Simulation summary

- Zr2MgScO in P4/mmm, #123: DFT (r2SCAN) energy above hull 120 meV/atom, cohesive energy 5.18 eV/atom, states at Fermi level 0.55 per eV per atom, unenhanced Sommerfeld coefficient 6.50 mJ/(mol K²), density 4.93 g/cm³
- ZrFeGa5 in P4/mmm: PBEsol+DMFT electronic heat capacity coefficient γ 6.972 mJ/(mol K²)
- W64Y36 glass: DFT (r2SCAN) (remark: a learned potential made the glass; the alloy has partly unmixed) states at Fermi level 0.90 per eV per atom, bare Sommerfeld coefficient 2.5 ×10⁻⁴ k_B/K per atom
- Sc2Co3Pt in R-3m: DFT (r2SCAN) energy above hull 8 meV/atom, cohesive energy 5.22 eV/atom, states at Fermi level 0.45 per eV per atom, unenhanced Sommerfeld coefficient 6.36 mJ/(mol K²), density 8.69 g/cm³, formation energy with spin-orbit coupling -0.568 eV/atom
- Ta2Si in I4/mcm, #140: DFT (r2SCAN) lowest optical phonon at the zone centre (negative if imaginary) 108.7 cm⁻¹, mean linear thermal expansion coefficient at 300 K 5.530 10⁻⁶/K, mean Grüneisen parameter at 300 K 1.621, heat capacity at constant pressure at 300 K 68.46 J/(mol K), entropy at 298.15 K 88.44 J/(mol K) [experiment: standard entropy 105.5 J/(mol K) (298 K)]
- Ru2FeSc3Si3 in Amm2, #38: PBEsol+DMFT electronic heat capacity coefficient γ 11.826 mJ/(mol K²)
- La2Hf2O7 in C2/m: DFT-PBEsol lowest optical phonon at the zone centre (negative if imaginary) 73.64 cm⁻¹, mean electronic relative permittivity 3.741, mean linear thermal expansion coefficient at 300 K 0.327 10⁻⁶/K, mean Grüneisen parameter at 300 K 0.051, heat capacity at constant pressure at 300 K 222.1 J/(mol K), entropy at 298.15 K 266.3 J/(mol K) [experiment: La2Hf2O7 (Fd-3m): linear thermal expansion coefficient 8.76 10⁻⁶/K, heat capacity 229.4 J/(mol K) (298.15 K, adiabatic calorimetry), standard entropy 246.9 J/(mol K) (298.15 K, adiabatic calorimetry)]
- Fe75P15C10 glass: DFT (r2SCAN) (remark: a learned potential made the glass) vibrational entropy at 300 K 3.16 k_B per atom, zero-point energy 45.7 meV/atom
- Sn4Pt3MgLa2 in P-4m2, #115: DFT (r2SCAN) energy above hull 34 meV/atom, cohesive energy 4.88 eV/atom, states at Fermi level 0.36 per eV per atom, unenhanced Sommerfeld coefficient 8.5 mJ/(mol K²), density 9.74 g/cm³, formation energy with spin-orbit coupling -0.898 eV/atom
- AuPt4Pd5 in P4/mmm, #123: DFT (r2SCAN) energy above hull 15 meV/atom, cohesive energy 4.70 eV/atom, states at Fermi level 1.36 per eV per atom, unenhanced Sommerfeld coefficient 32.0 mJ/(mol K²), density 16.39 g/cm³, formation energy with spin-orbit coupling -0.050 eV/atom
- Al3Fe3Mn2 in Immm, #71: PBEsol+DMFT electronic heat capacity coefficient γ 17.744 mJ/(mol K²)
- HoBi in Fm-3m: r²SCAN+rVV10 isochoric heat capacity (50 K) 29.0 J/(mol K), isochoric heat capacity (100 K) 42.8 J/(mol K), isochoric heat capacity (200 K) 48.0 J/(mol K), isochoric heat capacity (298 K) 49.0 J/(mol K), isochoric heat capacity (600 K) 49.6 J/(mol K), isochoric heat capacity (1000 K) 49.8 J/(mol K)